Q: What does DFT-r2SCAN give for hexagonal CeAgGe (P6_3mc) (at 300 K)?
A: The median mean free path of heat-carrying phonons is 33 nm, the median heat-carrier speed is 2.2 km/s and the median phonon lifetime (heat-carrying modes) is 13 ps.

Q: What does r2SCAN+rVV10 give for rhombohedral La2IrBr (R-3m)?
A: The avg. Bader vol. (La) is 24.1 Å³, the avg. Bader vol. (Ir) is 33.2 Å³ and the avg. Bader vol. (Br) is 36.2 Å³.

Q: What does r2SCAN+rVV10 give for rhombohedral RbYIn2Cl6 (R3)?
A: The formation enthalpy is -1.93 eV per atom.

Task: estimate the r2SCAN+U result for orthorhombic CuF2 (Pbcn).
Answer: max. atomic-sphere spin moment ms 0.80 μB and energy of the lowest competing magnetic order relative to the lowest altermagnetic order -1.9 meV per magnetic atom
As measured, CuF2 (monoclinic distorted rutile, P21/c) has an ordered moment of 0.75 μB (for Cu, neutron powder diffraction).

Q: What does DFT-HSE06 give for orthorhombic NaHF2 (Pnnm)?
A: The calculated E_gap is 9.49 eV.

Q: What does DFT-HSE06 give for trigonal CuMnAsO6 (P-31c)?
A: The calculated E_gap is 0.93 eV.

Task: estimate the DFT-r2SCAN result for NiGaGe (F-43m).
Answer: ρ 7.51 g/cm^3, energy above the lowest-energy combination of other phases 30 meV/atom, cohesive energy of the solid 4.06 eV per atom and total density of states (TDOS) at EF 0.33 per eV per atom

Task: estimate the r2SCAN+rVV10 result for orthorhombic CrSbS3 (Pnma) (at 600 K).
Answer: phononic part of the thermal conductivity for heat flow along the crystallographic a axis 1.1 W m-1 K-1, κL along b 4.0 W m-1 K-1 and c-axis lattice thermal conductivity 0.90 W m-1 K-1

Q: What does DFT-PBEsol give for Fe6TeSSe (Cm)?
A: The V/N is 14.5 Å³ per atom.

Q: What does DFT-r2SCAN give for monoclinic ordered Sr0.5Ca0.5TiGeO5 (P2_1)?
A: The ΔE(VB1–VB2) is 0.00 eV.

Q: What does r2SCAN+SOC give for hexagonal RbYTe2 (P6_3/mmc)?
A: The thermoelectric power of the undoped crystal at 900 K with density-of-states scattering is 302 μV K⁻¹.

Q: What does DFT-r2SCAN give for ScAgIn2 (Fm-3m)?
A: The lowest zone-center optical phonon frequency (negative if imaginary) is 82.33 1/cm.

Task: estimate the r2SCAN+rVV10 result for Be5ZnAs2Se3 (I-4m2).
Answer: formation enthalpy -0.54 eV per atom

Q: What does SevenNet-l3i5 (machine-learned potential) give for monoclinic Ru3Si4 (C2/m)?
A: The K0 is 155 GPa.

Q: What does r2SCAN+rVV10 give for C4H11NO2S (Pmn21)?
A: The formation energy relative to the convex hull is 117 meV/atom, the cohesive energy of the solid is 4.07 eV per atom and the ρ is 1.44 g/cm^3.

Q: What does DFT-r2SCAN give for monoclinic Ca2PbSnSi2O10 (P2_1/m)?
A: The ρ is 4.83 g/cm^3, the energy above the lowest-energy combination of other phases is 97 meV/atom and the cohesive energy of the solid is 5.48 eV per atom.

Q: What does r2SCAN+rVV10 give for AlPoCl (Pnnm)?
A: The nearest-neighbour bond length d(Al–Cl) is 2.14 Å and the nearest-neighbour bond length d(Al–Po) is 2.73 Å.

Task: estimate the DFT-HSE06 result for tetragonal NbZn2Ga (P4/mmm) (-1.5% uniaxial strain along [100]).
Answer: density of states N(E) averaged over approximately EF ± 0.2 eV 0.179 states/eV per atom, average vF 8.685 10⁵ m/s, elastic strain energy 2.114 meV/atom and uniaxial stress (tension positive) -3.083 GPa

Q: What does DFT-r2SCAN give for a Zr2Pd/silicon(110) Schottky contact?
A: The specific interface energy γi is -0.17 J/m2.

Task: estimate the M06-SX result for CdBe4S3Te2 (Imm2) (+2.25% shear strain between [001] and [100]).
Answer: calculated lowest direct band-gap energy E_dir 2.205 eV

Q: What does DFT-r2SCAN give for the (100) surface of AgZnAsO4 (I-4) (12.4 Å film)?
A: The surface ionization potential (IP) is 6.86 eV.

Q: What does DFT (LDA) give for Fe2P (P-62m)?
A: The C33 is 445 GPa, the C44 is 147 GPa and the C66 is 90.9 GPa.

Q: What does DFT-HSE06 give for monoclinic KInGe2O6 (C2/c)?
A: The calculated lowest direct band-gap energy E_dir is 4.450 eV.

Q: What does DFT-r2SCAN give for orthorhombic BaAg2TiS4 (I222)?
A: The band gap pressure coefficient is -65.8 meV/GPa, the calculated ∂Eg/∂(ln V) is 2.61 eV, the calculated aV (lowest direct gap) is 2.61 eV and the K is 39.6 GPa.

Q: What does DFT (LDA) give for Ta2TiIr (Fm-3m)?
A: The V/N is 15.5 Å³ per atom.

Q: What does r2SCAN+rVV10 give for tetragonal Au2UTe6 (P4/nmm)?
A: The largest site-resolved magnetic moment is 2.59 μB, the μ_0M_s is 0.00 T, the unsigned degree of spin polarisation at EF is 0.00 % and the energy advantage of parallel spin alignment over the best alternative arrangement is -263 meV per magnetic atom.

Q: What does DFT-r2SCAN give for Ba2LaCoO6 (Fm-3m) (-1% biaxial strain in the (001) plane) (remark: doubtful)?
A: The density of states N(E) averaged over approximately EF ± 0.2 eV is 0.526 states/eV per atom.

Task: estimate the DFT-r2SCAN result for monoclinic Pd8InSb2 (Cm).
Answer: main component Vzz of the EFG tensor at In 13.7 ×10²¹ V/m², ηQ(In) 0.36, absolute value of the nuclear quadrupole coupling constant of indium 256 MHz, highest-frequency In NQR line 42.3 MHz, main component Vzz of the EFG tensor at Sb -6.23 ×10²¹ V/m² and ηQ(Sb) 0.49

Q: What does DFT-r2SCAN give for Pb3P4O13 (P-1)?
A: The nearest-neighbour bond length d(P–O) is 1.49 Å and the nearest-neighbour bond length d(Pb–O) is 2.43 Å.

Q: What does DFT-r2SCAN give for rhombohedral ZnSnO3 (R-3c)?
A: The V/N is 11.5 Å³ per atom.

Task: estimate the rVV10 result for trigonal La2CCl2 (P-3m1).
Answer: me* 0.54 m₀

Q: What does HSE06+D3 give for monoclinic C6H4BBrO2 (C2/c) (-2.25% biaxial strain in the (001) plane)?
A: The me* is 1.39 m₀.